| Compound | Space group | Functional | Result | lab value |
|---|---|---|---|---|
| triclinic Sc2Ta4O2Se11 | P-1 | r2SCAN+rVV10 | formation energy -1.4 eV/atom | - |
| cubic Pb2AlTaO6 | Fm-3m | HSE06 | calculated least direct gap 3.76 eV | - |
| orthorhombic TlSbB2O6 | Ama2 | r²SCAN | density 5.62 g/cm³; energy above competing phases 14 meV/atom; cohesive energy 5.37 eV/atom | - |
| orthorhombic Te3Cl2 | C2221 | r2SCAN+D4 | volume 35 Å³/atom | Te3Cl2 (P21/c): volume = 30.26 Å³/atom (diffraction) |
| RbLiCrO4 | P31c | r2SCAN, of the electrons alone | refractive index 1.641; birefringence 0.010 | - |
| LiYIn2 | Cmcm | r²SCAN | resistivity at 300 K 25 μΩ cm | - |
| tetragonal CoNi3Pt4 | P4/mmm | r²SCAN | largest atomic moment 2.22 μB; magnetisation 0.71 T; size of the spin polarisation at Fermi level 66 %; lead of parallel spins over the best other order 25 meV per magnetic atom | - |
| tetragonal ordered In0.25Ga0.75Sb | P-4m2 | PBEsol | elastic constant C44 32.52 GPa; Poisson's ratio (Hill average) 0.275; Vickers hardness (empirical estimate) 3.905 GPa; longitudinal speed of sound in a polycrystal 3.858 km/s; transverse speed of sound in a polycrystal 2.149 km/s; elastic Debye temperature 229.1 K | - |